First-principles data

At the DFT (r2SCAN) level, TlMnUS3 (Cmcm) shows a V/N of 25.6 Å3/atom.
According to DFT-PBEsol, BaY2NiO5 (Immm) (remark: not the ground state; doubtful) has a V/N of 13.2 Å3/atom. Experiment gives it a volume of 13.63 Å³/atom (diffraction).
According to DFT (r2SCAN), tetragonal RbCl$_2$ (I4/mmm) has a V/N of 35.3 Å3/atom.
At the SevenNet-l3i5 (machine-learned potential) level, In2Al4As5P (P3m1) shows a V/N of 25.0 Å3/atom.
According to r2SCAN+rVV10, tetragonal Ba$_3$SrI$_8$ (I4/mmm) has a V/N of 45.6 Å3/atom.
According to PBEsol+D3, rhombohedral BSiPN$_4$ (R3) has a V/N of 11.9 Å3/atom.
At the DFT (r2SCAN) level, Na6OsO6 (R-3) shows a V/N of 12.7 Å3/atom.
At the DFT-PBEsol level, cubic RuZn$_6$ (Fm-3m) shows a V/N of 14.7 Å3/atom.
At the r2SCAN+U level, tetragonal cobalt(III) fluoride (P4/mbm) shows a V/N of 13.8 Å3/atom. In the lab, CoF3 (R-3c) shows a volume of 12.09 Å³/atom (diffraction).
At the DFT (r2SCAN) level, RuIn2 (P4/mmm) shows a V/N of 21.1 Å3/atom.
At the r2SCAN+rVV10 level, rhombohedral TlIn$_2$AcBr$_6$ (R3) shows a V/N of 36.0 Å3/atom.
According to DFT-PBEsol, hexagonal Cr$_2$ZnN (P6$_3$/mmc) has a V/N of 10.6 Å3/atom.